DFT results

At the PET-OMAD-S (machine-learned potential) level, rutile SnO2 in P42/mnm shows an α_V/3 (300 K) of 4.011 10⁻⁶/K, a Grüneisen parameter at room temperature of 0.835, a heat capacity at room temperature under constant pressure of 56.88 J/(mol K) and an absolute entropy at 298.15 K of 55.92 J/(mol K). Experimentally, it has a linear thermal expansion coefficient of 4.32 10⁻⁶/K (tetragonal), a Grüneisen parameter of 0.88, a heat capacity of 52.6 J/(mol K) (tetragonal, 298 K) and a standard entropy of 49.04 J/(mol K) (tetragonal, 298 K). At the DFT-LDA level, antifluorite lithium telluride (Li2Te) shows an α_V/3 (300 K) of 22.41 10⁻⁶/K, a Grüneisen parameter at room temperature of 1.163, a heat capacity at room temperature under constant pressure of 68.25 J/(mol K) and an absolute entropy at 298.15 K of 87.00 J/(mol K). According to PET-OMAD-S (machine-learned potential), cubic VW in Pm-3m has an α_V/3 (300 K) of 6.255 10⁻⁶/K, a Grüneisen parameter at room temperature of 1.642, a heat capacity at room temperature under constant pressure of 46.36 J/(mol K) and an absolute entropy at 298.15 K of 58.96 J/(mol K). According to PET-OMAD-S (machine-learned potential), RuOsAl2 in P4/mmm has an α_V/3 (300 K) of 7.599 10⁻⁶/K, a Grüneisen parameter at room temperature of 1.812, a heat capacity at room temperature under constant pressure of 89.84 J/(mol K) and an absolute entropy at 298.15 K of 105.80 J/(mol K). According to PET-OMAD-S (machine-learned potential), rocksalt rubidium fluoride (RbF) has an α_V/3 (300 K) of 37.09 10⁻⁶/K, a Grüneisen parameter at room temperature of 1.765, a heat capacity at room temperature under constant pressure of 50.90 J/(mol K) and an absolute entropy at 298.15 K of 81.06 J/(mol K). Experiment gives it a linear thermal expansion coefficient of 27 10⁻⁶/K (rock-salt), a Grüneisen parameter of 1.37 (NaCl structure, 298 K, thermal expansion data), a heat capacity of 12.6 cal/(mol K) (298 K) and a standard entropy of 75.3 J/(mol K) (rock-salt, 298 K). At the PET-OMAD-S (machine-learned potential) level, rock-salt ScSb in Fm-3m (at 1.5 GPa) shows an α_V/3 (300 K) of 10.70 10⁻⁶/K, a Grüneisen parameter at room temperature of 1.504, a heat capacity at room temperature under constant pressure of 47.98 J/(mol K) and an absolute entropy at 298.15 K of 70.00 J/(mol K). At the GGA-PBEsol level, rocksalt hafnium mononitride (HfN) shows an α_V/3 (300 K) of 6.040 10⁻⁶/K, a Grüneisen parameter at room temperature of 1.832, a heat capacity at room temperature under constant pressure of 40.00 J/(mol K) and an absolute entropy at 298.15 K of 44.10 J/(mol K). In the lab, it shows a linear thermal expansion coefficient of 6.9 10⁻⁶/K (293 to 1373 K, porosity 3.1%), a heat capacity of 40.4 J/(mol K) and a standard entropy of 45 J/(mol K) (298 K). According to GGA-PBEsol, cubic magnesium plumbide (Mg2Pb) in Fm-3m has an α_V/3 (300 K) of 19.15 10⁻⁶/K, a Grüneisen parameter at room temperature of 1.500, a heat capacity at room temperature under constant pressure of 73.44 J/(mol K) and an absolute entropy at 298.15 K of 114.21 J/(mol K). In experiments on Mg2Pb (Fm-3m), the linear thermal expansion coefficient is 21.5 10⁻⁶/K (298 K), the heat capacity is 72.43 J/(mol K) (300 K) and the standard entropy is 119.3 J/(mol K) (298 K). At the PET-OMAD-S (machine-learned potential) level, cubic ZrIn3N4 in Pm-3m shows an α_V/3 (300 K) of 15.87 10⁻⁶/K, a Grüneisen parameter at room temperature of 2.929, a heat capacity at room temperature under constant pressure of 178.48 J/(mol K) and an absolute entropy at 298.15 K of 195.04 J/(mol K). At the GGA-PBEsol level, B1 tantalum monocarbide (TaC) (at p = 4 GPa) shows an α_V/3 (300 K) of 4.945 10⁻⁶/K, a Grüneisen parameter at room temperature of 1.921, a heat capacity at room temperature under constant pressure of 36.92 J/(mol K) and an absolute entropy at 298.15 K of 40.64 J/(mol K). As measured, TaC (Fm-3m) at ambient pressure has a linear thermal expansion coefficient of 6.7 10⁻⁶/K (ceramic, mean up to this temperature), a heat capacity of 8.79 cal/(mol K) (298 K) and a standard entropy of 10.11 cal/(mol K) (298 K). At the PET-OMAD-S (machine-learned potential) level, antifluorite rubidium selenide (Rb2Se) in Fm-3m shows an α_V/3 (300 K) of 20.64 10⁻⁶/K, a Grüneisen parameter at room temperature of 0.955, a heat capacity at room temperature under constant pressure of 75.30 J/(mol K) and an absolute entropy at 298.15 K of 159.60 J/(mol K). In experiments on it, the heat capacity is 74.7 J/(mol K) (powder, 298.15 K, from fit to data at 310-800 K, differential scanning calorimetry). According to PET-OMAD-S (machine-learned potential), tetragonal Al2AsP in P-4m2 has an α_V/3 (300 K) of 3.616 10⁻⁶/K, a Grüneisen parameter at room temperature of 0.497, a heat capacity at room temperature under constant pressure of 86.04 J/(mol K) and an absolute entropy at 298.15 K of 99.76 J/(mol K). According to PET-OMAD-S (machine-learned potential), half-Heusler lithium zinc phosphide (LiZnP) has an α_V/3 (300 K) of 16.63 10⁻⁶/K, a Grüneisen parameter at room temperature of 1.440, a heat capacity at room temperature under constant pressure of 66.42 J/(mol K) and an absolute entropy at 298.15 K of 73.74 J/(mol K). At the GGA-PBEsol level, cubic tungsten (W) in Im-3m shows an α_V/3 (300 K) of 4.403 10⁻⁶/K, a Grüneisen parameter at room temperature of 1.700, a heat capacity at room temperature under constant pressure of 24.18 J/(mol K) and an absolute entropy at 298.15 K of 32.95 J/(mol K). Experimentally, it has a linear thermal expansion coefficient of 4.5 10⁻⁶/K (fiber), a Grüneisen parameter of 1.62 (bcc, 298 K, from expansion, compressibility and heat capacity), a heat capacity of 24.6 J/(mol K) (bcc, 293 K) and a standard entropy of 7.8 cal/(mol K) (Na type (bcc), 298 K). According to GGA-PBEsol, rock-salt CaS in Fm-3m (at 1 GPa) has an α_V/3 (300 K) of 12.43 10⁻⁶/K, a Grüneisen parameter at room temperature of 1.424, a heat capacity at room temperature under constant pressure of 46.54 J/(mol K) and an absolute entropy at 298.15 K of 54.84 J/(mol K). Experimentally, CaS (Fm-3m) at ambient pressure has a heat capacity of 47.4 J/(mol K) (300 K) and a standard entropy of 13.5 cal/(mol K) (crystalline solid, 298.15 K, low-temperature calorimetry). Experimentally, CaS (rock salt, Fm-3m) at ambient pressure has a linear thermal expansion coefficient of 17 10⁻⁶/K (298 K). At the GGA-PBEsol level, orthorhombic SrCaFe4As4 in Cmmm shows an α_V/3 (300 K) of 15.30 10⁻⁶/K, a Grüneisen parameter at room temperature of 1.563, a heat capacity at room temperature under constant pressure of 237.1 J/(mol K) and an absolute entropy at 298.15 K of 292.3 J/(mol K). According to PET-OMAD-S (machine-learned potential), Mg4AgPd3Sb4 in P-43m has an α_V/3 (300 K) of 14.40 10⁻⁶/K, a Grüneisen parameter at room temperature of 1.785, a heat capacity at room temperature under constant pressure of 292.1 J/(mol K) and an absolute entropy at 298.15 K of 437.6 J/(mol K). According to DFT-LDA, body-centered cubic potassium metal (K) (remark: doubtful) has an α_V/3 (300 K) of 55.23 10⁻⁶/K, a Grüneisen parameter at room temperature of 1.207, a heat capacity at room temperature under constant pressure of 26.80 J/(mol K) and an absolute entropy at 298.15 K of 59.97 J/(mol K). Experimentally, K (Im-3m) has a linear thermal expansion coefficient of 83 10⁻⁶/K, a Grüneisen parameter of 1.34 (298 K, from thermal expansion data), a heat capacity of 29.4 J/(mol K) (at STP) and a standard entropy of 64.18 J/(mol K) (298.15 K). According to PET-OMAD-S (machine-learned potential), cubic Ir3RhAl4 in Im-3m has an α_V/3 (300 K) of 8.593 10⁻⁶/K, a Grüneisen parameter at room temperature of 2.024, a heat capacity at room temperature under constant pressure of 181.12 J/(mol K) and an absolute entropy at 298.15 K of 213.84 J/(mol K). At the PET-OMAD-S (machine-learned potential) level, fluorite cadmium(II) fluoride (CdF2) in Fm-3m shows an α_V/3 (300 K) of 18.01 10⁻⁶/K, a Grüneisen parameter at room temperature of 2.007, a heat capacity at room temperature under constant pressure of 69.72 J/(mol K) and an absolute entropy at 298.15 K of 84.81 J/(mol K). When it is measured, the linear thermal expansion coefficient is 22 10⁻⁶/K (fluorite, single crystal, 295 K), the Grüneisen parameter is 2.45, the heat capacity is 66.9 J/(mol K) (298.15 K) and the standard entropy is 77.4 J/(mol K) (single crystal, 298 K). At the GGA-PBEsol level, cubic Ta7W in Im-3m shows an α_V/3 (300 K) of 6.109 10⁻⁶/K, a Grüneisen parameter at room temperature of 1.686, a heat capacity at room temperature under constant pressure of 201.60 J/(mol K) and an absolute entropy at 298.15 K of 316.16 J/(mol K). According to PET-OMAD-S (machine-learned potential), fcc copper (Cu) has an α_V/3 (300 K) of 15.72 10⁻⁶/K, a Grüneisen parameter at room temperature of 2.081, a heat capacity at room temperature under constant pressure of 24.19 J/(mol K) and an absolute entropy at 298.15 K of 31.84 J/(mol K). As measured, it has a linear thermal expansion coefficient of 16.7 10⁻⁶/K (298 K), a Grüneisen parameter of 1.96 (fcc, 298 K, from expansion, compressibility and heat capacity), a heat capacity of 24.44 J/(mol K) (fcc, 298 K) and a standard entropy of 33 J/(mol K) (cubic). At the GGA-PBEsol level, B1 magnesia (MgO) (at p = 1.5 GPa) shows an α_V/3 (300 K) of 10.37 10⁻⁶/K, a Grüneisen parameter at room temperature of 1.537, a heat capacity at room temperature under constant pressure of 37.60 J/(mol K) and an absolute entropy at 298.15 K of 27.38 J/(mol K). In the lab, MgO (Fm-3m) at ambient pressure shows a linear thermal expansion coefficient of 13.5 10⁻⁶/K (average), a Grüneisen parameter of 1.54 (300 K, from measured expansion) and a heat capacity of 37.4 J/(mol K). In the lab, MgO (periclase, Fm-3m) at ambient pressure shows a standard entropy of 26.92 J/(mol K) (298.15 K). According to GGA-PBE, zincblende indium(III) arsenide (InAs) (at p = 4.5 GPa) has an α_V/3 (300 K) of 2.279 10⁻⁶/K, a Grüneisen parameter at room temperature of 0.330, a heat capacity at room temperature under constant pressure of 47.34 J/(mol K) and an absolute entropy at 298.15 K of 77.96 J/(mol K). Experiment gives InAs (F-43m) at ambient pressure a Grüneisen parameter of 0.54 (298 K) and a standard entropy of 75.7 J/(mol K) (single crystal, 298 K). Experiment gives InAs (sphalerite, F-43m) at ambient pressure a heat capacity of 47.8 J/(mol K) (298.2 K). Experiment gives InAs (zincblende, F-43m) at ambient pressure a linear thermal expansion coefficient of 5.3 10⁻⁶/K. At the PET-OMAD-S (machine-learned potential) level, rocksalt cesium chloride (CsCl) in Fm-3m shows an α_V/3 (300 K) of 44.41 10⁻⁶/K, a Grüneisen parameter at room temperature of 1.903, a heat capacity at room temperature under constant pressure of 52.98 J/(mol K) and an absolute entropy at 298.15 K of 105.62 J/(mol K). Experimentally, CsCl (Pm-3m) has a linear thermal expansion coefficient of 53 10⁻⁶/K, a Grüneisen parameter of 1.97 (at normal volume (V/V0 = 1)) and a heat capacity of 52.44 J/(mol K) (298 K). Experimentally, CsCl (α, cubic) has a standard entropy of 101 J/(mol K). According to PET-OMAD-S (machine-learned potential), GeC7 in P-43m has an α_V/3 (300 K) of 2.528 10⁻⁶/K, a Grüneisen parameter at room temperature of 1.013, a heat capacity at room temperature under constant pressure of 82.64 J/(mol K) and an absolute entropy at 298.15 K of 45.304 J/(mol K). At the PET-OMAD-S (machine-learned potential) level, NiOsAl2 in P4/mmm shows an α_V/3 (300 K) of 8.732 10⁻⁶/K, a Grüneisen parameter at room temperature of 1.777, a heat capacity at room temperature under constant pressure of 89.52 J/(mol K) and an absolute entropy at 298.15 K of 100.88 J/(mol K). At the GGA-PBEsol level, cubic In4PN3 in P-43m shows an α_V/3 (300 K) of 4.603 10⁻⁶/K, a Grüneisen parameter at room temperature of 0.778, a heat capacity at room temperature under constant pressure of 166.56 J/(mol K) and an absolute entropy at 298.15 K of 207.20 J/(mol K). At the GGA-PBEsol level, monoclinic B4P3N in Cm shows an α_V/3 (300 K) of 4.505 10⁻⁶/K, a Grüneisen parameter at room temperature of 1.103, a heat capacity at room temperature under constant pressure of 114.16 J/(mol K) and an absolute entropy at 298.15 K of 76.480 J/(mol K). At the PET-OMAD-S (machine-learned potential) level, cubic RuOs3Al4 in Im-3m shows an α_V/3 (300 K) of 7.532 10⁻⁶/K, a Grüneisen parameter at room temperature of 1.866, a heat capacity at room temperature under constant pressure of 179.68 J/(mol K) and an absolute entropy at 298.15 K of 216.08 J/(mol K). According to PET-OMAD-S (machine-learned potential), monoclinic AlInN2 in Cm has an α_V/3 (300 K) of 3.386 10⁻⁶/K, a Grüneisen parameter at room temperature of 0.711, a heat capacity at room temperature under constant pressure of 71.08 J/(mol K) and an absolute entropy at 298.15 K of 67.56 J/(mol K). At the PET-OMAD-S (machine-learned potential) level, cubic SrCa3F8 in Pm-3m shows an α_V/3 (300 K) of 19.73 10⁻⁶/K, a Grüneisen parameter at room temperature of 1.844, a heat capacity at room temperature under constant pressure of 274.7 J/(mol K) and an absolute entropy at 298.15 K of 292.2 J/(mol K).